{"compound": "La2Ni2In", "space_group": "P4/mbm", "method": "r2SCAN", "superconducting gap parameter Δ [meV]": 0.41, "relative spread of the superconducting gap [%]": 24, "London penetration length [nm]": 70, "superconducting coherence length [nm]": 120, "renormalized Sommerfeld coefficient γ_0(1 + λ_ep) [mJ/(K² mol of formula units)]": 14, "N_↑(E_F) + N_↓(E_F) [per eV per atom]": 0.69, "experiment": "Sommerfeld coefficient = 13 mJ/(mol K²) (from 1 to 4 K, from the heat capacity, on single crystals)"}
{"compound": "Mo3Sb7", "space_group": "Im-3m", "method": "PBEsol + SOC", "superconducting gap parameter Δ [meV]": 1.2, "relative spread of the superconducting gap [%]": 14, "London penetration length [nm]": 140, "superconducting coherence length [nm]": 17, "renormalized Sommerfeld coefficient γ_0(1 + λ_ep) [mJ/(K² mol of formula units)]": 44, "N_↑(E_F) + N_↓(E_F) [per eV per atom]": 0.99, "experiment": "Sommerfeld coefficient = 31.8 mJ/(mol K²) (in the slightly tetragonal phase below 53 K, from 2.8 to 7.7 K, by heat capacity, on a single crystal)"}